We ran DFT (PBEsol) on hexagonal lithium iodate (ε_[0001] = +2%, uniaxial) and found that its atomic volume is 13.0 Å3/atom. When unstrained LiIO3 (P63) is measured, the volume is 13.44 Å³/atom (diffraction).

We ran r2SCAN meta-GGA on Na3TaSSe3 (R3m) and found that its atomic volume is 44.1 Å3/atom.

When kesterite CZGS is calculated with r2SCAN+rVV10, the atomic volume is 18.3 Å3/atom.

We ran LAK on RbInS2 (#15) and found that its atomic volume is 30.5 Å3/atom. Experiment gives it a volume of 29.33 Å³/atom (diffraction).